{"compound": "BaCuFS", "space_group": "P4/nmm", "method": "PET-OMAD-S (machine-learned potential)", "softest optical mode frequency at q = 0 (negative if unstable) [cm⁻¹]": 54.88, "average linear CTE at 300 K [10⁻⁶/K]": 19.02, "macroscopic Grüneisen parameter at 300 K": 1.718, "isobaric heat capacity at 300 K [J/(mol K)]": 96.80, "298.15 K entropy [J/(mol K)]": 143.76}
{"compound": "InN3Sc2", "space_group": "P3m1", "method": "PET-OMAD-S (machine-learned potential)", "softest optical mode frequency at q = 0 (negative if unstable) [cm⁻¹]": 81.13, "average linear CTE at 300 K [10⁻⁶/K]": 3.560, "macroscopic Grüneisen parameter at 300 K": 0.683, "isobaric heat capacity at 300 K [J/(mol K)]": 114.54, "298.15 K entropy [J/(mol K)]": 113.58}
{"compound": "C2SiZr", "space_group": "P3m1", "method": "GGA-PBEsol", "softest optical mode frequency at q = 0 (negative if unstable) [cm⁻¹]": 165.5, "average linear CTE at 300 K [10⁻⁶/K]": 3.007, "linear thermal expansion coefficient perpendicular to the c axis at 300 K [10⁻⁶/K]": 6.207, "αc at 300 K [10⁻⁶/K]": -3.392, "macroscopic Grüneisen parameter at 300 K": 0.688, "isobaric heat capacity at 300 K [J/(mol K)]": 68.68}
{"compound": "wurtzite CdSe", "space_group": "P63mc", "method": "GGA-PBEsol", "softest optical mode frequency at q = 0 (negative if unstable) [cm⁻¹]": 29.82, "average linear CTE at 300 K [10⁻⁶/K]": 3.408, "linear thermal expansion coefficient perpendicular to the c axis at 300 K [10⁻⁶/K]": 3.853, "macroscopic Grüneisen parameter at 300 K": 0.377, "isobaric heat capacity at 300 K [J/(mol K)]": 48.18, "298.15 K entropy [J/(mol K)]": 86.56, "experiment": "linear thermal expansion coefficient = 3.8 10⁻⁶/K (300 K), linear thermal expansion coefficient = 3.7 10⁻⁶/K (wurtzite, in the basal plane, 300 K), heat capacity = 48.8 J/(mol K) (300 K), standard entropy = 86.5 J/(mol K) (α, 298 K)"}
{"compound": "In2N3Sc", "space_group": "P-3m1", "method": "GGA-PBEsol", "softest optical mode frequency at q = 0 (negative if unstable) [cm⁻¹]": 107.1, "average linear CTE at 300 K [10⁻⁶/K]": 9.638, "linear thermal expansion coefficient perpendicular to the c axis at 300 K [10⁻⁶/K]": 9.368, "αc at 300 K [10⁻⁶/K]": 10.18, "macroscopic Grüneisen parameter at 300 K": 1.955, "isobaric heat capacity at 300 K [J/(mol K)]": 124.92}
{"compound": "Al3As4Ga", "space_group": "R3m", "method": "PET-OMAD-S (machine-learned potential)", "softest optical mode frequency at q = 0 (negative if unstable) [cm⁻¹]": 50.44, "average linear CTE at 300 K [10⁻⁶/K]": 4.739, "macroscopic Grüneisen parameter at 300 K": 0.579, "isobaric heat capacity at 300 K [J/(mol K)]": 180.16, "298.15 K entropy [J/(mol K)]": 235.12}
{"compound": "GaBP2", "space_group": "P-4m2", "method": "PET-OMAD-S (machine-learned potential)", "softest optical mode frequency at q = 0 (negative if unstable) [cm⁻¹]": 157.9, "average linear CTE at 300 K [10⁻⁶/K]": 4.560, "linear thermal expansion coefficient perpendicular to the c axis at 300 K [10⁻⁶/K]": 3.129, "αc at 300 K [10⁻⁶/K]": 7.422, "macroscopic Grüneisen parameter at 300 K": 0.758, "isobaric heat capacity at 300 K [J/(mol K)]": 77.00}
{"compound": "orthorhombic CaCl2", "space_group": "Pnnm", "method": "GGA-PBEsol", "softest optical mode frequency at q = 0 (negative if unstable) [cm⁻¹]": 39.20, "macroscopic Grüneisen parameter at 300 K": 1.101, "isobaric heat capacity at 300 K [J/(mol K)]": 72.66, "298.15 K entropy [J/(mol K)]": 111.72, "experiment": "heat capacity = 72.61 J/(mol K) (orthorhombic C35, 298 K), standard entropy = 104.6 J/(mol K)"}
{"compound": "layered LiCoO2", "space_group": "R-3m", "system": "at 15 GPa", "method": "GGA-PBEsol", "softest optical mode frequency at q = 0 (negative if unstable) [cm⁻¹]": 331.2, "average linear CTE at 300 K [10⁻⁶/K]": 7.118, "macroscopic Grüneisen parameter at 300 K": 1.226, "isobaric heat capacity at 300 K [J/(mol K)]": 67.60, "298.15 K entropy [J/(mol K)]": 45.40, "experiment": "LiCoO2 (R-3m) at ambient pressure: linear thermal expansion coefficient = 13 10⁻⁶/K (polycrystal, 95% dense, 323 to 673 K, dilatometry), heat capacity = 71.56 J/(mol K) (298.15 K, adiabatic calorimetry), standard entropy = 52.44 J/(mol K) (298.15 K, adiabatic calorimetry)"}
{"compound": "Be", "space_group": "P63/mmc", "system": "at 4.5 GPa", "method": "PET-OMAD-S (machine-learned potential)", "softest optical mode frequency at q = 0 (negative if unstable) [cm⁻¹]": 478.4, "average linear CTE at 300 K [10⁻⁶/K]": 8.657, "linear thermal expansion coefficient perpendicular to the c axis at 300 K [10⁻⁶/K]": 8.990, "αc at 300 K [10⁻⁶/K]": 7.991, "macroscopic Grüneisen parameter at 300 K": 1.079, "isobaric heat capacity at 300 K [J/(mol K)]": 15.21, "experiment": "Be (P63/mmc) at ambient pressure: linear thermal expansion coefficient = 12.4 10⁻⁶/K (technical grade), Grüneisen parameter = 1.17; Be (hcp, P63/mmc) at ambient pressure: linear thermal expansion coefficient = 12.3 10⁻⁶/K (in the basal plane, 293 K), linear thermal expansion coefficient = 11.1 10⁻⁶/K (along c, 323 K, X-ray diffraction), heat capacity = 17 J/(mol K) (293 K)"}
{"compound": "NbO", "space_group": "Pm-3m", "system": "at 6 GPa", "method": "GGA-PBEsol", "softest optical mode frequency at q = 0 (negative if unstable) [cm⁻¹]": 171.5, "average linear CTE at 300 K [10⁻⁶/K]": 4.168, "macroscopic Grüneisen parameter at 300 K": 1.329, "isobaric heat capacity at 300 K [J/(mol K)]": 39.76, "298.15 K entropy [J/(mol K)]": 38.36, "experiment": "NbO (Pm-3m) at ambient pressure: linear thermal expansion coefficient = 4.8 10⁻⁶/K (295 to 1123 K, quoted in a table), heat capacity = 41.18 J/(mol K) (300 K), standard entropy = 48.1 J/(mol K) (298 K)"}
{"compound": "RuSiW", "space_group": "F-43m", "method": "GGA-PBEsol", "softest optical mode frequency at q = 0 (negative if unstable) [cm⁻¹]": 214.5, "average linear CTE at 300 K [10⁻⁶/K]": 4.660, "macroscopic Grüneisen parameter at 300 K": 1.470, "isobaric heat capacity at 300 K [J/(mol K)]": 67.56, "298.15 K entropy [J/(mol K)]": 77.58}